First-principles data

Calculations on CsTi3O19P5 in No. 8 with DFT-r2SCAN yield an electron Frohlich coupling of 11.5, a hole Frohlich coupling of 8.30 and a mean longitudinal polar phonon of 74 meV.
Calculations on VMo2N3 in R32 with DFT-HSE06 yield a volume of 9.3 Å³/atom.
Calculations on Y4ScSe5 in I4/m with DFT-r2SCAN yield a states at the Fermi level of 0.51 per eV per atom.
With DFT-r2SCAN, we obtain for FeB-type NiY a lattice constant a of 7.210 Å, a lattice constant b of 4.079 Å and a lattice constant c of 5.476 Å. Experimentally, it has a = 7.156, b = 4.124, c = 5.515 Å (diffraction, on the paper's own axes).
With DFT-r2SCAN, we obtain for BiRbClF3 in No. 12 an energy above hull of 37 meV/atom, a cohesive energy of 3.62 eV/atom, a density of 4.55 g/cm³ and a formation energy with spin-orbit coupling of -2.371 eV/atom.
Calculations on CaC2O4 in No. 53 with DFT-r2SCAN yield a mean Bader charge (Ca) of 1.67 e, a mean Bader charge (C) of 1.76 e and a mean Bader charge (O) of -1.30 e.
With r2SCAN+rVV10, we obtain for ordered In0.875Al0.125As in No. 216 a lattice thermal conductivity along a at 300 K by the Boltzmann equation in r2SCAN of 15.68 W/(m K), a lattice thermal conductivity along b at 300 K by the Boltzmann equation in r2SCAN of 15.68 W/(m K), a lattice thermal conductivity along c at 300 K by the Boltzmann equation in r2SCAN of 15.68 W/(m K), a free path beyond which half of the heat is carried at 300 K by the Boltzmann equation in r2SCAN of 294.3 nm, a mean lattice thermal conductivity with one isotope of each element at 300 K by the Boltzmann equation in r2SCAN of 15.71 W/(m K) and a share of the heat-carrying phonons' scattering that is by four-phonon collisions at 300 K by the Boltzmann equation in r2SCAN of 18.7 %.
Calculations on double perovskite RuLa2LiO6 (at 300 K) with DFT-r2SCAN yield a median free path (heat carriers) of 43 nm, a median speed (heat carriers) of 2.8 km/s and a median lifetime (heat carriers) of 14 ps.
Calculations on the (10-1) Ba2PdAs2O8 surface in No. 12 (outermost layer O, subsurface O) with DFT-r2SCAN yield a filled surface states above valence top of 0.64 eV, an empty surface states below conduction bottom of 0.13 eV and a tensile surface stress averaged over directions of -0.2 N/m.
With r2SCAN with HSE06 band edges, we obtain for V2Te2O9 in P21/c (remark: only lower bounds) a n type limit below conduction band of 0.17 eV.
With Boltzmann equation in r2SCAN, we obtain for VNa5S4 in No. 61 (temperature: 300) a mean width of the phonons, as a share of their frequency, at 300 K by the Boltzmann equation in r2SCAN of 2.75 % and a share of the lattice thermal conductivity that is tunnelling between modes at 300 K by the Boltzmann equation in r2SCAN of 27.45 %.
With HISS, we obtain for RuMnCaSi2 in No. 119 (spins up-up-down) (remark: doubtful) an energy relative to the parallel start of 138.0 meV per Mn atom.
Calculations on a neutral O vacancy in Mg2NiNb2O8 in C2/c (O-rich) with DFT-r2SCAN yield a defect formation energy of 5.69 eV.
With r2SCAN shifted to the HSE06 gap, we obtain for Al2GeO5 in Cmcm a refractive index at long wavelengths of 1.74, an electronic permittivity of 3.02, a refractive index at 589 nm of 1.75, a birefringence at long wavelengths of 0.047, a birefringence at 589 nm of 0.050 and a Abbe number of 67.
Calculations on NbTlB2O6 in No. 33 with DFT-r2SCAN yield a density of 5.03 g/cm³, an energy above competing phases of -4 meV/atom and a cohesive energy of 6.27 eV/atom.
Calculations on CaLaRh2N2 in P-4m2 with DFT-r2SCAN yield an interband ε2 (0.5 eV) of 43, an interband ε2 (0.75 eV) of 24, an interband ε2 (1 eV) of 15, an interband ε2 (1.25 eV) of 10, an interband ε2 (1.5 eV) of 9.0 and an interband ε2 (2 eV) of 12.
Calculations on Pb4HgSe5 in R-3m with DFT-PBEsol yield a volume of 27.2 Å³/atom.
With DFT-r2SCAN, we obtain for Zn2AuMg6 in No. 164 a reflectance (450 nm) of 84 %, a reflectance (550 nm) of 83 %, a reflectance (633 nm) of 86 % and a reflectance (650 nm) of 86 %.
With DFT-HSE06, we obtain for Ge3As2Te3 in No. 160 a computed least direct gap of 0.49 eV.
With r2SCAN+D3(BJ), we obtain for a 2D sheet of CuS2C2O6F6 in No. 2 (2 layers) a cleavage energy of 0.13 J/m2.
Calculations on Tl2USb2S6 in P-1 with r2SCAN+rVV10 yield a mean Bader basin volume (Tl) of 30.2 Å³, a mean Bader basin volume (U) of 19.9 Å³, a mean Bader basin volume (Sb) of 22.8 Å³ and a mean Bader basin volume (S) of 30.0 Å³.
Calculations on MnRb2S2 in No. 72 with DFT-HSE06 yield a computed band gap of 3.46 eV.
Calculations on TaCoSe4 in No. 31 with r2SCAN+rVV10 yield an electrons per atom (filled shells, Co 3d) of 7.7, a band centre from the Fermi level (filled shells, Co 3d) of -2.09 eV, an electrons per atom (filled shells, Ta 5d) of 3.8, an electrons per atom (filled shells, Se 4p) of 4.3 and a band centre from the Fermi level (filled shells, Se 4p) of -3.48 eV.
With DFT-r2SCAN, we obtain for the (11-20) surface of Mg5Pd2 in P63/mmc a work function of 3.76 eV.
With DFT-r2SCAN, we obtain for ScBaNaSi2O7 in No. 11 an electronic permittivity of 3.04, an ionic permittivity of 12.6, a refractive index of 1.74, a birefringence of 0.037, a reflectance below the gap of 0.073 and an electronic polarisability of 15.5 Å³ per formula unit.
Calculations on the (103) surface of V3Au2 in I4/mmm (ending in half a plane of V over V and Au) with DFT-r2SCAN yield a work function of 4.05 eV.
With DFT-r2SCAN, we obtain for HfBa7N6 in No. 60 an energy of formation of -0.87 eV/atom.
With DFT-r2SCAN, we obtain for CuMg2Sc2 in No. 139 an energy of formation of -0.13 eV/atom.
Calculations on hole transport in TiMg3BaN4 in No. 8 with HSE06 + SOC yield a Seebeck coefficient at 300 K (doping 1e+18 per cm³) of 599 μV/K, a Seebeck coefficient at 300 K (doping 1e+19 per cm³) of 402 μV/K, a Seebeck coefficient at 300 K (doping 1e+20 per cm³) of 214 μV/K and a Seebeck coefficient at 300 K (doping 1e+21 per cm³) of 86 μV/K.
Calculations on CoMnHfGe in No. 216 with DFT-r2SCAN yield a lowest optical phonon at the zone centre (negative if imaginary) of 190.1 cm⁻¹.
Calculations on the (100) TlKSe2 surface in No. 140 (12.0 Å film) with HSE12s+SOC yield a computed band gap of 2.17 eV.
With r2SCAN+rVV10, we obtain for SnCsI3 in No. 62 an electrons per atom (filled shells, Cs 5p) of 6.0, a band centre from the valence band top (filled shells, Cs 5p) of -8.89 eV, an electrons per atom (filled shells, Sn 5s) of 1.9, a band centre from the valence band top (filled shells, Sn 5s) of -6.42 eV, an electrons per atom (filled shells, Sn 5p) of 1.7 and an electrons per atom (filled shells, I 5p) of 5.4.